Calculated properties

Ca5Ge2N6 in C2/c by DFT-r2SCAN => electron effective mass m* 0.33 m_0
RhCu5Zn6 in Cmmm by DFT-r2SCAN (remark: metallic, and in good metals electrons carry most of the heat) => K/μ 3.17, P-wave velocity VP 4.75 km s⁻¹, speed of sound (transverse waves) 2.24 km s⁻¹, average speed of sound 2.52 km s⁻¹, Debye temperature TD 322 K, minimum lattice thermal conductivity κ_min 0.95 W/mK
Sc2HfTe4 in C2/m by r2SCAN+rVV10 => optical absorption per unit volume of a small spherical particle in water between 400 and 700 nm 11 μm²/μm³, optical absorption per unit volume of a small spherical particle in water between 700 and 1350 nm 8.5 μm²/μm³
V5MoRh2 in Amm2 by DFT-r2SCAN => slope of ln(magnetic moment) vs. ln(volume) 12.5, B 208 GPa
Au4In3Sn in Pmm2 by DFT-r2SCAN => mass density 12.2 g/cm³
YInS3 in P2_1/m by r2SCAN and r2SCAN+rVV10 => ε_inf 5.26, lattice contribution to the static dielectric constant 9.63, refraction index 2.29, birefringence 0.037, sub-gap reflectivity R 0.154, αel 19.1 Å³ per formula unit
LaCrPuO6 in P-31c by DFT-r2SCAN => magnitude of ms(Cr) with SOC 2.21 μB, magnitude of ms(Pu) with SOC 2.18 μB, total spin moment (SOC included) 4.84 μB per formula unit
hexagonal lanthanum(III) hydroxide by DFT-HSE06 => ε_inf 3.01, refraction index 1.74, birefringence 0.052, sub-gap reflectivity R 0.072, αel 6.84 Å³ per formula unit; vs observed: refractive index = 1.76 (at 589 nm)
zinc-blende indium(III) arsenide in F-43m, Pb_In defect, in the growth that favours it most by r2SCAN+rVV10 with HSE06 band edges => formation energy with the Fermi level at midgap 0.31 eV
Rb5AgSb2 in R-3m, V_Rb⁰ defect (next to 8 Rb and 6 Sb), 32-atom cell, from the pure elements by MS1 (remark: doubtful: it includes the strain energy of another functional's geometry) => formation enthalpy 0.68 eV
PaS2Cl in Cmcm by r2SCAN+rVV10 => average atomic basin volume of protactinium from Bader analysis 17.9 Å^3, average atomic basin volume of sulfur from Bader analysis 24.3 Å^3, average atomic basin volume of chlorine from Bader analysis 25.1 Å^3
In2Se2S in C2/m by r2SCAN+rVV10 => distance to the convex hull 45 meV/atom, cohesive energy of the solid 3.42 eV atom⁻¹, mass density 5.14 g/cm³
Pnma TlAgTe(100) on I4122 CdAs2(100) by r2SCAN+rVV10 => W_sep 0.838 J m-2, smallest cross-interface atomic separation 2.84 Å, interface dipole -0.383 eV
GeSi2Se6 in C2/c by r2SCAN+rVV10 => minimum silicon–selenium bond distance d_min 2.27 Å, minimum germanium–selenium bond distance d_min 2.36 Å
NH4K5Zn4Sn5S17 in I-4m2 by r2SCAN+rVV10 => hole effective mass in the ab plane 2.0 m_0, m*h,∥c 1.7 m_0
BiCrTiO6 in P4_2nm by r2SCAN+U => number of electrons in occupied 6s states per Bi atom 1.0, mean energy of the filled bismuth 6s states measured from the valence band edge -9.82 eV, number of electrons in occupied 6p states per Bi atom 1.0, mean energy of the filled bismuth 6p states measured from the valence band edge -5.24 eV, number of electrons in occupied 3d states per Cr atom 4.0, mean energy of the filled chromium 3d states measured from the valence band edge -2.35 eV
Ni3Cu in R-3m, (0001) surface plane, top layer Ni, then Ni and Ni and, on the other side, top layer Cu, then Ni by DFT-r2SCAN => mean specific surface energy 1.80 J m-2, mean tensile surface stress averaged over in-plane directions 1.9 N/m
Cs4CdCl6 in R-3c by r2SCAN + SOC => r²SCAN energy gap with spin-orbit interaction 4.72 eV
KAg2MnBr8 in P-1 by r2SCAN+U+rVV10 => ΔHf -0.75 eV atom⁻¹
Ba4AsP2 in I-42d by r2SCAN+rVV10 => Vzz(Ba) -7.01 ×10²¹ V/m², η of the EFG at Ba 0.16, abs(CQ) for Ba 40.0 MHz, highest ν_NQR(Ba) 20.1 MHz, Vzz(As) 0.89 ×10²¹ V/m², η of the EFG at As 0.00
WPdAu in P4/nmm by DFT-r2SCAN => reflectance at 450 nm 57 %, reflectance at 550 nm 60 %, reflectance at 633 nm 66 %, reflectance at 650 nm 66 %
Mg13Ir3 in R-3c, (01-12) surface, ending in half a plane of Mg over 2 Mg by DFT-r2SCAN => directionally averaged tensile surface stress 1.2 N/m
PbMnCl6 in R-3m by r2SCAN+U+rVV10 => hole effective mass in the ab plane 1.6 m_0, m*h,∥c 3.3 m_0
SrEuTiO4 in I4mm by r2SCAN+U => mean local plus induced spin moment per Eu atom 6.99 μB
Rb2PtTe2 in Immm by DFT-PBEsol => lowest zone-center optical phonon frequency (negative if imaginary) 42.26 cm-1, average high-frequency dielectric constant 7.001, long-wavelength refractive index n∞ averaged over polarisation directions 2.646
Tl4SnS4 in P2_1/c, 119Sn Mössbauer spectroscopy by r2SCAN+rVV10 => tin isomer shift referenced to SnO2 or CaSnO3 1.32 mm/s, quadrupole splitting ΔEQ of Sn -0.17 mm/s, Vzz(Sn) 1.85 ×10²¹ V/m², η of the EFG at Sn 0.72
Rb2NaInBr4 in P2/m by DFT-PBEsol => directional harmonic mean hole mass ⟨1/mh*⟩⁻¹ 1.224 m_0, Voigt–Reuss–Hill shear modulus 7.34 GPa, Young's modulus (Voigt–Reuss–Hill average) 19.25 GPa, Poisson's ratio (Voigt–Reuss–Hill average) 0.312, polycrystalline longitudinal sound velocity 2.690 km s⁻¹
delafossite silver indium oxide by DFT-r2SCAN => atomic volume 14.8 A^3/atom; vs observed: volume = 14.63 Å³/atom (diffraction)
ZnInGaTeSe3 in P1, (001) surface, ending in half a plane of Te over Ga and, on the other side, ending in half a plane of Te over Se by r2SCAN+rVV10 => mean specific surface energy 0.87 J m-2, mean tensile surface stress averaged over in-plane directions 0.6 N/m
MgAgGa in P-6m2 by DFT-r2SCAN => L* 88, a* -2, b* (CIELAB color) -4, C* 5
YTiCo4 in F-43m by DFT-r2SCAN => slope of ln(magnetic moment) vs. ln(volume) 1.45, B 137 GPa
Cu3PO4 in P-3m1 by r2SCAN+D3(BJ) => lowest zone-center optical phonon frequency (negative if imaginary) 15.57 cm-1